[DFT (r2SCAN)] V5Mo4Rh (P4/mmm) (remark: metallic, and in good metals electrons carry most of the heat): Pugh's ductility index (B/G) = 3.28, longitudinal sound velocity = 6.22 km s⁻¹, vt = 2.90 km s⁻¹, Debye-averaged speed of sound = 3.26 km s⁻¹, Debye temperature = 401 K, minimum lattice contribution to the thermal conductivity = 1.1 W/m·K
[DFT (r2SCAN)] BaSrCa2Au (P4/mmm): local magnetic moment on Ba = 0.15 μB
[vdW-DF-cx] Sn5Te6 (R-3m): DOS near EF (about ±0.4 eV) = 0.465 states/eV per atom
[r²SCAN+rVV10] amorphous (SnO2)0.649(In2O3)0.203(Ga2O3)0.149 (remark: a learned potential made the glass; this method failed its lab check; its conductivities tend to be low): diffuson thermal conductivity (Allen-Feldman) at 300 K = 0.803 W/m·K, thermal diffusivity α at 300 K = 0.325 mm²/s
[DFT (r2SCAN)] Mg2Ag5Ga2 (C2/c): plasma frequency ωp = 5.06 eV, root-mean-square Fermi velocity = 7.92 ×10⁵ m/s, ρλ = 16.4 ×10⁻¹⁶ Ω m², plasma frequency along the direction where it is lowest = 4.76 eV, highest plasma frequency ωp in any direction = 5.37 eV, ρλ along the most favorable axis = 14.6 ×10⁻¹⁶ Ω m²
[r²SCAN+rVV10] TaNb2Te4S2 (P3m1): density of electronic states at εF = 0.61 per eV per atom
[DFT (r2SCAN)] LuFCl2 (C2/c), at 12 GPa: maximum distance from Cl to its first-shell neighbors = 3.271 Å, ΔV/V0 = -12.75 %
[DFT (r2SCAN)] tetragonal copper manganese arsenide: high-frequency edge of the phonon DOS = 247 cm⁻¹, mean phonon frequency = 141 cm⁻¹, Debye temperature θD from the average phonon frequency = 271 K, largest gap in the vibrational density of states (VDOS) = 12 cm⁻¹, zero-point vibrational energy = 26.2 meV per atom, cv at 298 K = 0.371 J/(g K); vs experimental value: MnCuAs (orthorhombic TiNiSi-type, Pnma): Debye temperature = 274 K (single crystal, calorimetric, low-temperature heat capacity fit)
[DFT (r2SCAN)] TaCo3 (I4/mmm): λ_dip (reflectance) = 740 nm, dip reflectance = 56 %
[DFT (LDA)] PdSeI2(100) slab (P-1), 12.3 Å slab: surface ionisation energy = 5.61 eV
[r²SCAN+U] CoPt2O6 (P-31m), at 600 K (remark: metallic, and in good metals electrons carry most of the heat; the lattice part leaves out scattering by electrons, so may be too high): a-axis κph within one 100 nm crystallite = 9.0 W/m·K, phonon thermal conductivity in the b direction inside one 100 nm grain = 9.0 W/m·K, lattice contribution to the thermal conductivity along c within one grain of size 100 nm = 3.3 W/m·K
[DFT (r2SCAN)] Cr3Se8 (R-3): D_calc = 5.69 g/cm3, energy above the lowest-energy combination of other phases = 31 meV per atom, cohesive energy = 3.33 eV atom⁻¹, DOS at the Fermi level = 0.02 per eV per atom